r2SCAN run on Pt₃P₃S₃Cl (Cc) finished: volume = 20.9 Å³/atom
PET-MAD-S 1.6 (machine-learned potential) run on Sr₂MgGa₇ (C222) finished: volume = 21.3 Å³/atom
vdW-DF-cx run on KGeO₂H (Cmcm) finished: volume = 16.3 Å³/atom
MS1 run on AlBP₂ (P3m1), uniaxial strain ∥ [1-100]: +1.5% finished: volume = 16.2 Å³/atom
B3LYP run on antifluorite potassium selenide finished: volume = 39.3 Å³/atom [experimental value: volume = 37.69 Å³/atom (diffraction)]
PET-MAD-S 1.6 (machine-learned potential) run on Mg₅Ag₆Ga (Immm) finished: volume = 17.6 Å³/atom
PBE+U run on rutile iron(II) fluoride finished: volume = 12.9 Å³/atom [experimental value: volume = 12.17 Å³/atom (diffraction)]
r2SCAN+rVV10 run on Ba₄Zn (I4/mmm) finished: volume = 50.8 Å³/atom
r2SCAN+D3(BJ)-ATM run on zinc sulphide (R3m), +4.5% biaxial strain parallel to (0001) finished: volume = 20.6 Å³/atom [experimental value: unstrained ZnS (4-layer polytype, P63mc): volume = 19.81 Å³/atom (diffraction)]
LDA run on TiSnO₄ (I-4m2), superlattice with a 1 + 1 repeat finished: volume = 12.6 Å³/atom
r2SCAN run on NbCo₅ (Cmmm) finished: volume = 11.7 Å³/atom
r2SCAN+U run on RbAgNpBr6 (P-31c) finished: volume = 39.1 Å³/atom